Computed values

compound  space group  system  theory  remark  result  expt.
strontium calcium tungsten oxide (Sr2CaWO6)  I4/m  -  a calculation of effective masses (r2SCAN on HSE06's structure, without spin-orbit coupling)  -  effective hole mass m_h* along the direction of smallest mass 3.61 m_e; m_h* along the heaviest direction 14.77 m_e; splitting between the top two valence bands at the VBM 0.29 eV; minimum energy separation to the next conduction band for states near the CBM 0.66 eV; minimum splitting between the top two valence bands near the VBM 0.01 eV  -
barium copper arsenide (BaCuAs)  P6_3/mmc  -  HSE06  -  computed E_g^dir 0.87 eV; mass density 6.02 g/cm3; ΔE vs. competing phases -86 meV per atom  -
PtSCl  C2/m  -  r2SCAN+D4  -  mass density 6.54 g/cm3  -
intermetallic NbPtAu  Imm2  -  PBEsol  -  mass density 16.64 g/cm3; DOS(E_F) 0.50 per eV per atom  -
Ti2Ge3Se  Cmcm  -  r2SCAN  -  cell volume per atom 16.6 Å3/atom  -
GaCuSi2P4  I-42m  -  r2SCAN  -  mass density 3.54 g/cm3; cohesive energy of the solid 4.03 eV per atom  -
SbO(PO4)  C2/c  (110) surface  band alignment in G0W0 (on r2SCAN's bands)  -  surface quasiparticle ionisation energy (IE) from G_0W_0 12.95 eV; surface one-shot GW electron affinity at the most stable facet 6.81 eV  -
ε-ZrH2  I4/mmm  at p = 5 GPa  PET-OMAD-S (machine-learned potential)  without LO-TO splitting  highest optical phonon frequency at Γ 1298 cm⁻¹  -
HgTe  F-43m  at 2 GPa  SCAN  -  cell volume per atom 32.7 Å3/atom  HgTe (F-43m) at ambient pressure: volume 33.50 Å³/atom (diffraction)
Cs2SiSe3  C2/m  -  PBE  -  mass density 3.71 g/cm3; ΔE vs. competing phases -29 meV per atom; cohesive energy of the solid 3.33 eV per atom  -
intermetallic K4AuIn12Bi10  I-43m  -  r2SCAN+rVV10  -  cell volume per atom 35.4 Å3/atom  -
Nb3SbTe3  P6_3/m  -  r2SCAN+rVV10  -  mass density 7.25 g/cm3; cohesive energy of the solid 4.88 eV per atom; DOS(E_F) 0.322 per eV per atom  -
barium osmium oxide (BaOsO5)  P4  (101)-oriented surface  r2SCAN+rVV10  -  γ_surf 0.20 J/m^2  -
HfNi4As2  -  (001) film, about 8 Å thick (on the ordered crystal's own axes)  PBEsol  -  computed band gap 0.00 eV  -
RuK2ONI5  Pnma  -  r2SCAN+rVV10  -  net magnetization 0.00 μ_B/atom  -
Sc3As2  P4/mbm  -  r2SCAN  -  mass density 4.77 g/cm3; ΔE vs. competing phases 43 meV per atom; cohesive energy of the solid 4.85 eV per atom; DOS(E_F) 0.52 per eV per atom  -